Calculations on Li8Hg (P-31m) with r2SCAN yield a photon-energy span of the hyperbolic band of 0.00 eV, a metric chroma (C*) of 11, a lightness L* of 95, an a* (CIE 1976 L*a*b*) of -4, a b* of 11 and a smallest principal value of ħω_p of 5.05 eV. With PBEsol, we obtain for NiCuSn2 (P-3m1) an in-plane ρλ product of 8.470 10⁻¹⁶ Ω m² and a bulk resistivity × MFP, c direction of 12.07 10⁻¹⁶ Ω m². With PBEsol, we obtain for zinc-blende BeSe (F-43m) (+2.4% uniaxial strain along [110], other dimensions held) a strain energy of 4.188 meV/atom and a uniaxial tensile stress (negative in compression) of 3.580 GPa. Calculations on MoSSe (P63mc) with PBE+D3(BJ) yield an εs of 14.1. Calculations on gallium germanium telluride (GaGeTe) (R-3m) with r²SCAN+rVV10 yield a bulk modulus B of 32 GPa. With r2SCAN, we obtain for Na2VO2 (C2/m) a net magnetic moment μ of 0.03 Bohr magnetons per atom. Calculations on Sr2La2Fe4O11 (Amm2) with r2SCAN yield a formation energy of -2.57 eV atom⁻¹. With PBEsol, we obtain for B3 beryllium telluride a bulk modulus B of 61 GPa. As measured, it has a bulk modulus of 66.8 GPa (zinc blende (B3), powder, 300 K). With HSE06, we obtain for NiBrCl2 (P-1) a calculated Eg (direct) of 2.15 eV. Calculations on LiNdSe2 (R-3m) with r²SCAN+rVV10 yield a volume per atom of 24.6 Å^3/atom. With r2SCAN, we obtain for Mn2ScSbO6 (R3) a net magnetic moment μ of 0.00 Bohr magnetons per atom. Calculations on Cs2NiPdF6 (P4/mmm) (element: Pd) with r²SCAN+U+V yield an average linear-response Hubbard U (r2SCAN) of 5.07 eV and a r2SCAN linear-response inter-site V averaged over the ligands of 1.53 eV. With PBEsol, we obtain for a two-dimensional (2D) nanosheet of palladium ditelluride (PdTe2) a lowest q = 0 optical phonon frequency ν_opt (minus sign if imaginary) of 63.68 cm^-1. Calculations on NiCrBr4 (Pc) with r²SCAN+U+rVV10 yield a ρ of 4.78 g cm⁻³. With PBE, we obtain for C15 TaV2 (Fd-3m) a calculated band gap of 0.00 eV. In experiments on it, the band gap is 0 eV (C-15, a metal, no gap). Calculations on EuZn2Sb2 (P-3m1) with r2SCAN yield a bulk modulus B of 49 GPa.